Calculated properties

YGe3(001)/BAs(111)B was studied in r2SCAN+rVV10 (remark: this method failed a lab check: work of separation), where its ideal work of separation equals 1.79 J m-2.

tetragonal MnRh4Zn2Ge [P4/mmm, No. 123] was studied in DFT-r2SCAN, where its product of resistivity and electron mean free path along the least favourable axis equals 15.4 ×10⁻¹⁶ Ω m².

monoclinic Ba4SbPCl2 [P2/m, No. 10] was studied in r2SCAN+rVV10 shifted to the HSE06 gap, where its static index of refraction (electronic only) equals 2.44, its electronic part of the relative permittivity (ε_el) equals 5.96, its refractive index at 589 nm equals 2.71, its zero-frequency electronic birefringence Δn(0) equals 0.032, its birefringence Δn at 589 nm equals 0.227 and its direct absorption edge (α = 1 μm⁻¹) equals 1.44 eV.

Within PBEsol + SOC, trigonal Y2PdPt3Al2 [P3m1, No. 156] is found to have a ρ (I ∥ a) at 300 K of 18 μΩ·cm and a c-axis resistivity at 300 K of 37 μΩ·cm.

Within PET-OMat-S (machine-learned potential), tetragonal HfZn2Si [P4/mmm, No. 123] is found to have a compression modulus of 100 GPa.

Within r2SCAN+rVV10, PtSe2(0001)/cubic ZnS(111)A is found to have a minimum interfacial distance of 2.70 Å and an interface dipole potential of -0.28 eV.

hexagonal Na3Sb [P63/mmc] was studied in DFT-PBEsol, where its E_form equals -0.43 eV/atom. In experiments on it, the formation enthalpy is -212.5 kJ/mol (solution calorimetry in 1 M HCl).

tetragonal FrSeH [I4/m, No. 87] was studied in r2SCAN+rVV10, where its main component V_zz of the EFG tensor at H equals 1.57 ×10²¹ V/m², its asymmetry parameter η of the H EFG tensor equals 0.00, its magnitude of the H quadrupole coupling constant equals 0.108 MHz, its highest H NQR frequency equals 0.081 MHz, its main component V_zz of the EFG tensor at Se equals 40.7 ×10²¹ V/m² and its asymmetry parameter η of the Se EFG tensor equals 0.07.

tetragonal SrRh2GeP [I4mm, No. 107] was studied in DFT-PBEsol, where its in-plane ρ_0 × λ (⊥ c) equals 18.66 10⁻¹⁶ Ω m², its c-axis resistivity–mean free path product equals 14.40 10⁻¹⁶ Ω m², its Poisson's ratio (Hill) equals 0.236, its aggregate compressional wave velocity V_P equals 4.705 km s⁻¹, its transverse acoustic velocity v_T in polycrystalline form equals 2.765 km s⁻¹ and its Θ_D (elastic) equals 350.8 K.

A dilute boron atom occupying a nitrogen lattice site (B_N) in hexagonal GaTi3N2 [P63/mmc, No. 194] was studied in DFT-r2SCAN, where its dissolution energy at saturation equals 0.50 eV and its volume difference relative to the pure host equals 4.4 Å³ per solute atom.

Within r2SCAN+rVV10, trigonal ZrRuBr6 [P31m, No. 157] is found to have a frequency of the lowest Γ-point optical mode (negative values denote imaginary frequencies) of 46.97 cm-1.

Within MS-B86bl, monoclinic Ti3TaSe6Te2 [P2/m, No. 10] is found to have an average DOS within approximately ±0.4 eV of the Fermi level of 0.418 states/eV per atom.